Simulation summary

Crystal  Symmetry  System  Functional  Remark  Result  experiment
Hg3ZrS2Cl6  P21/c  -  r2SCAN+rVV10  -  hole mass 2° off the a-axis 1.8 m_0; mh* along b 4.7 m_0; hole effective mass at 2° from the c* axis 8.2 m_0  -
BaMgGe  P4/nmm, #129  -  GGA-PBEsol  -  average volume per atom 27.8 A^3/atom  volume 28.42 Å³/atom (diffraction)
Zn12Al17  I-43m, #217  -  r²SCAN  -  average volume per atom 15.5 A^3/atom  -
molybdenum ditelluride  P-6m2, #187  -  r2SCAN+rVV10  -  rate of change of the top mode's frequency with pressure 2.1 cm-1/GPa; mode Grüneisen parameter of the highest-frequency phonon 0.21; minimum of −∂ln ωi/∂ln V over modes with ωi ≥ 50 cm-1 0.15; bulk modulus 29 GPa  MoTe2 (P63/mmc): bulk modulus 39.41 GPa (powder, synchrotron X-ray diffraction in a diamond anvil cell)
Li2BaSiTe4  I-42m, #121  -  r²SCAN  -  calculated band-gap energy 1.07 eV  -
Ti23.1Pb15.4O61.5 glass  -  -  r2SCAN+rVV10  a learned potential made the glass  site-averaged O Born charge -2.59 e; site-averaged Pb Born charge 3.27 e; site-averaged Ti Born charge 4.74 e  -
Ti6PdAs2  P-62m, #189  -  r²SCAN  -  reflectance at a wavelength of 450 nm 50 %; reflectance at a wavelength of 550 nm 54 %; reflectance at a wavelength of 633 nm 59 %; reflectance at a wavelength of 650 nm 60 %  -
BiNbO4  P-1  -  r2SCAN shifted to the HSE06 gap  -  long-wavelength index of refraction 2.33; optical permittivity ε_opt 5.45; index of refraction at 589 nm 2.42; long-wavelength Δn 0.068; birefringence at 589 nm 0.074; Vd 21  -
WPO5  P212121  -  r2SCAN+U  -  average volume of tungsten atoms by Bader partitioning 9.8 Å3; average volume of phosphorus atoms by Bader partitioning 2.8 Å3; average volume of oxygen atoms by Bader partitioning 15.4 Å3  -
double perovskite Ba2CaMoO6  -  -  r²SCAN  -  average electronic permittivity εel 4.43  -
Ca4PbSn  P4/mmm, #123  -  r²SCAN  -  E_f -0.73 eV atom⁻¹  -
Ga2C  I-4m2  -  r²SCAN  -  E_f 0.51 eV atom⁻¹  -
C18H17N3O  P2_1/m, #11  -  r2SCAN+rVV10  -  energy above the hull (EAH) 167 meV/atom; cohesive energy per atom 5.10 eV atom⁻¹; D_calc 1.33 g cm⁻³  -
Sc5Mg4  P63/mcm  -  r²SCAN  -  unscreened free-electron (Drude) plasma energy 2.57 eV; minimum Drude plasma frequency over polarization directions 2.50 eV; lowest-energy plasmon 11.91 eV; localised surface plasmon Q factor (−ε1/ε2) for 633 nm light 0.17; αs (opaque sample) 43 %; luminous transmittance of a 10 nm thick film 31 %  -
Na2Sm2Ti3O10  I4/mmm, #139  -  r²SCAN  -  in-plane (ab) electron effective mass 0.42 m_0  -
Zr5Al2C3  R-3m, #166  -  r²SCAN  metallic, and in good metals electrons carry most of the heat  electronic thermal conductivity from the Wiedemann–Franz law at 300 K 25 W/m-K; ratio of bulk modulus to shear modulus 1.33; longitudinal speed of sound 7.20 km/s; sound velocity vT (shear mode) 4.41 km/s; Debye sound velocity vD 4.87 km/s; Debye temp. 569 K; κ_min 1.4 W/m-K  -
UNi2Si2  I4/mmm  -  r²SCAN  -  ε2 at 3 eV excluding the intraband (Drude) term 9.0; ε2 at 5 eV excluding the intraband (Drude) term 10  -
LaNbGa  P4/nmm, #129  -  r²SCAN  -  density of states at the Fermi level 0.56 per eV per atom  -
Y0.25Sc0.75VO4  I4_1/a, #88  random substitutional alloy  HSE  -  calculated fundamental gap including spin–orbit effects 4.06 eV; calculated band gap bowing parameter 0.11 eV  -
Eu4MgSe2Te3  R3m, #160  -  MACE-MPA-0 (machine-learned potential)  -  wavenumber of the lowest-lying optical phonon at the Brillouin zone centre (negative if imaginary) 33.30 cm-1  -
ScFe6P4  P-6m2, #187  -  r²SCAN  -  slope of ln(magnetic moment) vs. ln(volume) 3.19; K 131 GPa  -
calcium metasilicate  P2_1/c, #14  -  r²SCAN  -  Si 3p PDOS per atom integrated over occupied states 0.9; centroid of the occupied Si 3p PDOS (E_VBM = 0) -4.13 eV; O 2p PDOS per atom integrated over occupied states 5.2; centroid of the occupied O 2p PDOS (E_VBM = 0) -2.27 eV  -
La2Cd3Sn3  Pmmm  -  r²SCAN  -  E_f -0.51 eV atom⁻¹  -
AuSc3O6  P-1  -  r²SCAN  -  mean Au on-site force constant 496 N/m; mean Sc on-site force constant 223 N/m; mean O on-site force constant 208 N/m  -